Computed values

Crystal; Space group; Case; experimental value; Functional; Remark; Result
BaAg3Sn; Imma; -; -; r²SCAN; -; formation enthalpy -0.3 eV/atom
rhombohedral Bi2Se3; R-3m; -; -; PET-OMAD-S+D3(BJ) (machine-learned potential); -; lowest ω_opt(Γ) (< 0 if imaginary) 46.21 cm⁻¹
InPS4; No. 82; r²SCAN-relaxed geometry; band gap = 3.44 eV; PBEsol-1/2; -; calculated min. direct gap 3.36 eV
Y2SSe2; No. 160; -; -; SevenNet-l3i5+D3(BJ) (machine-learned potential); -; lowest ω_opt(Γ) (< 0 if imaginary) 58.05 cm⁻¹
Li3TaO4; No. 31; (010) facet, terminated by 2 Li, with 2 O beneath; -; r²SCAN; -; outward displacement of the outermost Li atoms relative to the slab centre -0.15 Å
ordered Mg0.5Cd0.5SnP2; No. 82; -; -; r²SCAN; -; "lowest ω_opt(Γ) (< 0 if imaginary) 72.54 cm⁻¹; mean clamped-ion dielectric constant 9.223; n_avg (long-wavelength limit, mean over directions) 3.037"
Mg3Nb6O11; No. 164; Er_Mg (4-fold site), 1/6 substitution; -; GGA-PBEsol; doubtful; substitutional energy -0.7 eV
Sc3Rh7As4; No. 12; -; -; r²SCAN; -; "imaginary part of the dielectric constant due to interband transitions at 3 eV 16; imaginary part of the dielectric constant due to interband transitions at 5 eV 7.6"
HoCu4Au; F-43m; -; -; r²SCAN; -; "elastic shear modulus 45.8 GPa; Young's modulus (Y) 123 GPa; Poisson's ratio 0.35; ρ 11.8 g/cm^3; B 135 GPa; universal elastic anisotropy index 0.01"
NiV3(PO4)4; No. 6; -; -; r2SCAN+U; -; "stiffness coefficient c11 139 GPa; stiffness coefficient c12 10.7 GPa; stiffness coefficient c13 59.1 GPa; stiffness coefficient c22 165 GPa; stiffness coefficient c23 3.5 GPa; stiffness coefficient c33 168 GPa"
Pb3Zn3S4Te2; No. 156; -; -; PET-OMat-S (machine-learned potential); -; V/N 30 Å³/atom
RbAg2FeV2O8; No. 147; -; -; r2SCAN+U; -; calculated min. direct gap 2.21 eV